Simulation summary

formula; symmetry; case; method; result; experimental value
Er2H2I3Cl; P3m1, No. 156; -; r2SCAN+rVV10; distance to the next valence band 0.00 eV; -
CsZnSb; P63/mmc; -; HSE06; "density 4.784 g/cm³; mean distance to the nearest neighbour 3.113 Å; lattice constant a 4.595 Å; lattice constant c 12.15 Å; mean distance from the Cs site to its 12 nearest neighbours 4.033 Å"; a = 4.559 Å (single crystal, 100 K, single-crystal X-ray diffraction)
CaScCuTe3; Cmcm, No. 63; -; LDA; volume 24 Å³ per atom; -
Ti5MoSi2; P-4m2, No. 115; -; PBEsol+DMFT; "largest lasting moment of a d shell in the paramagnet 0.235 μB; largest instantaneous moment of a d shell 1.744 μB; mass enhancement of the quasiparticles 1.216"; -
C11H11BrO2S; P-1; -; HSE06; "calculated least direct gap 4.75 eV; calculated band gap with spin-orbit coupling 4.74 eV"; -
ZnRh2Se4; Fd-3m, No. 227; -; r2SCAN; "bulk over shear modulus 2.42; longitudinal sound speed 4.65 km/s; transverse sound speed 2.40 km/s; mean sound speed 2.69 km/s; Debye temperature 293 K; minimum lattice thermal conductivity 0.70 W/(m K)"; -
La3TeO7; Cmcm, No. 63; -; r2SCAN; "daylight through a 10 nm film 95 %; width of hyperbolic range 0.81 eV; mean interband ε2 from 800 to 2500 nm 0.02"; -
Pd2Al3O7; P3, No. 143; -; r2SCAN; "density 5.80 g/cm³; energy above competing phases 86 meV/atom; cohesive energy 5.42 eV/atom; states at Fermi level 0.06 per eV per atom"; -
CaMgF4; C2/c, No. 15; calculated at 600 K; r2SCAN; "frequency below which heat is carried (50%) 86 cm-1; frequency below which heat is carried (90%) 306 cm-1"; -
Sr6Bi3O; Cmc2_1, No. 36; -; r2SCAN+rVV10; "electrons per atom (filled shells, Bi 6s) 1.8; band centre from the Fermi level (filled shells, Bi 6s) -11.01 eV; electrons per atom (filled shells, Bi 6p) 4.9; band centre from the Fermi level (filled shells, Bi 6p) -2.43 eV; electrons per atom (filled shells, O 2p) 5.4; band centre from the Fermi level (filled shells, O 2p) -4.54 eV"; -
Mn2Fe5SiB2; P4/mbm, No. 127; -; r2SCAN; "nearest neighbours (Fe–B) 2.04 Å; nearest neighbours (Fe–Si) 2.35 Å; nearest neighbours (Mn–B) 2.45 Å"; -
CsCaMnCl6; C2, No. 5; -; r2SCAN+U+rVV10 shifted to the HSE06 gap; "calculated onset above band gap 0.05 eV; onset of direct absorption at 10 per μm 2.70 eV; direct absorption at 589 nm 2.3 per μm; efficiency of an ideal solar cell 0.5 μm thick by direct absorption 10.8 %"; -
Y3Mg2Rh3Zn; Amm2, No. 38; -; r2SCAN; "elastic constant (C11) 125 GPa; elastic constant (C12) 78.6 GPa; elastic constant (C13) 81.9 GPa; elastic constant (C22) 133 GPa; elastic constant (C23) 62.5 GPa; elastic constant (C33) 124 GPa"; -
WMoSe2S2; P-6m2, No. 187; nitrogen-on-sulfur substitution (NS), in the growth environment that most promotes this defect; r2SCAN+rVV10 with HSE06 band edges; formation energy with Fermi level in mid gap 1.17 eV; -
LaSc(BO3)2; R-3, No. 148; hole carriers; r2SCAN + SOC; "highest power factor over relaxation time (300 K) 21 ×10¹⁰ W/(m K² s); highest power factor over relaxation time (600 K) 26 ×10¹⁰ W/(m K² s); highest power factor over relaxation time (900 K) 26 ×10¹⁰ W/(m K² s)"; -
TiMnB; P-62m, No. 189; -; r2SCAN + SOC; spin magnetisation 0.60 T; -